First-principles data

| Crystal | Space group | Case | Functional | Remark | Cell volume per atom [Å3/atom] | measured |
|---|---|---|---|---|---|---|
| Ti2Fe3S4 | No. 8 | - | r²SCAN | doubtful | 15.7 | - |
| FeNi2Rh | P4/mmm | - | r²SCAN | - | 11.9 | - |
| Sc5BSe4 | No. 87 | - | r²SCAN | - | 19.5 | - |
| MgZr2Cu6 | No. 191 | - | r²SCAN | - | 14.9 | - |
| Ag4Bi2O5 | Pnna | - | r²SCAN+rVV10 | - | 16.4 | volume 16.22 Å³/atom (diffraction) |
| AlGa2N3 | No. 36 | under uniaxial strain of -1.5% in the [001] direction | GGA-PBEsol | - | 11.0 | - |
| Cs3SbF6 | No. 146 | - | r²SCAN+rVV10 | - | 22.8 | - |
| Pd2Pt3Sn2 | C2/m | - | r²SCAN | - | 17.6 | - |
| ordered Sr3Si0.5Ge0.5O | No. 44 | at 1.5 GPa | GGA-PBEsol | - | 24.2 | - |
| ordered Rb0.5K0.5AsO3 | No. 15 | - | r²SCAN | - | 16.9 | - |
| C35H24Cu2N2O14 | No. 2 | - | r²SCAN+rVV10 | - | 10.8 | - |
| Ho2InGe2 | No. 127 | - | r²SCAN | - | 22.3 | volume 21.81 Å³/atom (120 K, diffraction) |